DFT results

Task: estimate the r2SCAN+U result for triclinic MnNaO₃Sb (P1̄, #2).
Answer: V/N 15.3 Å³ per atom

Q: What does PBE give for trigonal GaInN₂ (P3m1, #156) ((0001) biaxial strain, ε = -1%)?
A: The lowest ω_opt(Γ) (< 0 if imaginary) is 102.9 cm^-1.

Q: What does r2SCAN+rVV10 give for tetragonal Ba₂H (P4̄m2, #115)?
A: The V/N is 41.1 Å³ per atom.

Q: What does r2SCAN give for tetragonal Ba₂O₆TiZr (P4/mmm, #123) (+1% uniaxial strain parallel to [001])?
A: The calculated bandgap is 2.22 eV.
When unstrained Ba2O6TiZr (alloy, Pm-3m) is measured, the band gap is 3.3 eV (diffuse reflectance).

Q: What does r2SCAN give for rhombohedral CuP₃Si₄ (R3m, #160)?
A: The net magnetization is 0.00 μB per atom.

Q: What does PBEsol give for rhombohedral GeMgN₂ (R3̄m, #166)?
A: The static dielectric constant is 22.3.

Task: estimate the r2SCAN result for tetragonal As₂FeMnNa (I4̄m2, #119).
Answer: ρ 4.60 g/cm^3, formation energy ΔE_cp relative to the most competing phases 47 meV per atom, cohesive energy 3.35 eV/atom and D(E_F) 0.25 per eV per atom

Q: What does r2SCAN give for monoclinic C₂Mo₂V (C2/m, #12)?
A: The formation energy from the elements is -0.30 eV/atom.